DFT results

formula	space group	case	experimental value	functional	result
Cu2O	Pn-3m	at 4 GPa	Cu2O (cuprite, Pn-3m) at ambient pressure: electron mass = 1 m_e (single crystal, 1.2 K, magneto-absorption up to 32 T with exciton level fit)	TPSS	electron effective mass m* 0.94 m_0
tetragonal Be4AlS5	I-4, No. 82	-	-	r2SCAN meta-GGA	crystallographic density Dx 2.44 g/cc; energy relative to competing phases 185 meV/atom; crystal binding energy relative to isolated atoms 4.36 eV/atom; Fermi-level density of states 0.17 per eV per atom
rhombohedral As2Te2Se	R-3m, No. 166	-	-	r²SCAN+D4	net magnetic moment μ 0.00 μ_B/atom
Na2BeSiO4	I-4	-	-	r²SCAN, from the elastic constants	longitudinal sound velocity vl (polycrystalline average) 7.76 km/s; polycrystalline transverse sound velocity 4.37 km/s; Debye temperature (TD) derived from the elastic tensor 650 K
BaGeSe3	Cmc21	-	-	r²SCAN, of the electrons alone	refractive index n 2.579; optical birefringence 0.401
B2 TiRu	-	+0.5% biaxial strain in the (001) plane	unstrained TiRu (Pm-3m): volume = 14.47 Å³/atom (diffraction)	GGA-PBEsol	atomic volume 14.2 Å³ per atom
orthorhombic YPt2Ga	Cmcm, No. 63	-	-	r2SCAN meta-GGA	atomic volume 18.0 Å³ per atom
trigonal Pt2Ga3	P-3m1, No. 164	+1.5% biaxial strain in the (0001) plane, other dimensions held	-	PET-MAD-S 1.6 (machine-learned potential)	strain energy per atom 6.622 meV/atom; mean biaxial stress (tension positive) 4.133 GPa
rhombohedral Rb2BiSbTe4	R-3m, No. 166	-	-	HSE06 hybrid DFT	calculated minimum direct band gap 1.75 eV
monoclinic SrLaI4	C2/c, No. 15	-	-	r²SCAN+rVV10	crystallographic density Dx 5.21 g/cc; energy relative to competing phases 3 meV/atom; crystal binding energy relative to isolated atoms 3.77 eV/atom; Fermi-level density of states 0.00 per eV per atom
rhombohedral Ag3S8	R-3, No. 148	-	-	r²SCAN, for the best-conducting or the mean polarisation	lowest plasmon energy for the most conductive or the average polarisation 2.11 eV
tetragonal ThAsPo3	P4/nmm, No. 129	-	-	r²SCAN+rVV10, from the optical spectrum	conduction-electron plasma energy 5.82 eV